First-principles data

We ran r²SCAN+rVV10 on rhombohedral Cs3Ag3As2 (cesium silver arsenide) (R-3m) and found that its nearest neighbours (Ag–As) is 2.54 Å, its nearest neighbours (Cs–As) is 3.58 Å and its nearest neighbours (Cs–Cs) is 3.98 Å. We ran DFT-r2SCAN on AgPd6Se8 (R-3) and found that its energy of formation is -0.24 eV per atom. When orthorhombic MnInCrSe3 (manganese indium chromium selenide) (Cmcm) is calculated with DFT-HSE06, the calculated band gap is 0.00 eV. We ran DFT-r2SCAN on orthorhombic Ti-Ir-Ga compound TiIr2Ga2 (Pmmn) and found that its states at the Fermi level is 0.42 per eV per atom. We ran DFT-HSE06 on rhombohedral Zn2Fe3RhO8 (zinc iron rhodium oxide) (R-3m) and found that its calculated band gap is 2.51 eV. When orthorhombic O3Sb2 (Pccn) is calculated with DFT-r2SCAN (remark: without LO-TO splitting), the top optical phonon is 715 cm⁻¹. As measured, it has a highest zone-centre phonon of 683.3 cm⁻¹ (powder, Raman). We ran SevenNet-0 (machine-learned potential) on orthorhombic W-Ta compound W3Ta (Pmm2) and found that its lowest optical phonon at the zone centre (negative if imaginary) is 70.91 cm⁻¹. When InGaP2(100) [P-4m2] [zincblende (110)] with a CaMg2As2(10-11) [P-3m1] overlayer is calculated with r²SCAN+rVV10, the work of separation is 0.60 J/m², the shortest distance across is 2.51 Å and the interface dipole is -1.25 eV.